DFT results

According to GGA-PBE, MgPd$_2$In (No. 225) has a net magnetic moment μ of 0.00 μB per atom.
According to r²SCAN, LiCdF$_3$ (No. 161) has a Fröhlich α$_e$ of 3.39, a Fröhlich polaron binding energy for electrons of 188.0 meV, a hole Fröhlich coupling constant α of 10.48, an average LO phonon energy of 53 meV, a high-frequency dielectric constant ε$_∞$ used in the polaron model of 2.41 and an ε$_{static}$ (polaron model input) of 7.9.
According to GGA-PBEsol, InAuPdGe (P3m1) (remark: without LO-TO splitting) has a highest-frequency Γ mode without LO–TO splitting of 170 cm^-1.
At the r2SCAN+rVV10 level, PbBiAs (No. 164) shows a volume of 30.1 Å3/atom.
According to r²SCAN, TlPd2Te3 (R-3m) has a density ρ of 7.73 g/cm^3, a decomposition energy ΔE$_d$ (compound minus competing phases) of 15 meV/atom and an E$_{coh}$ per atom of 3.25 eV/atom.
According to rVV10, Bi$_{Ta}$ in TaW$_2$MoN$_4$ (No. 164) (site fraction 1/4) has a mean density of states in a window of roughly ±0.4 eV centred on E$_F$ of 0.441 states/eV per atom.
At the r²SCAN level, Mo$_6$Mn (No. 148) shows a volume of 15.3 Å3/atom.
According to HSE06, Cs$_2$AgAsI$_6$ (No. 225) has a theoretical VBM–CBM gap of 0.86 eV.
At the r2SCAN+rVV10 level, CaPbCl$_4$ (No. 141) shows a formation energy from the elements of -2.10 eV/atom.
According to r2SCAN+rVV10, Y$_3$Mn$_4$ZnGa (No. 12) has a net magnetic moment μ of 0.04 μB per atom.
According to r²SCAN, K$_2$CdSnO$_4$ (No. 5) has a density ρ of 4.36 g/cm^3 and a decomposition energy ΔE$_d$ (compound minus competing phases) of 43 meV/atom.
At the r²SCAN level, hcp Y (P63/mmc) shows a basal-plane resistivity due to electron-phonon scattering at 300 K of 89.58 μΩ-cm, a phonon contribution to the c-axis resistivity at 300 K of 36.67 μΩ-cm, an EPC constant λ of 0.716 and an electron mean free path at 300 K of 1.968 nm. Experiment gives Y (P63/mmc) a resistivity of 72.5 μΩ cm (in the basal plane, 295 K, handbook value), a resistivity of 35.5 μΩ cm (α, single crystal, along c, 298 K) and an electron–phonon coupling constant of 0.3 (α).
At the r2SCAN+rVV10 level, SnMoO4 (P213) shows a formation energy from the elements of -1.93 eV/atom.
According to GGA-PBEsol, SrRhP (No. 187) has a net magnetic moment μ of 0.00 μB per atom.
According to vdW-DF2, TlOH·H$_2$O (No. 7) has a formation energy from the elements of -0.94 eV/atom.
At the r²SCAN level, ZrTc2Ga (Fm-3m) shows a volume of 15.8 Å3/atom.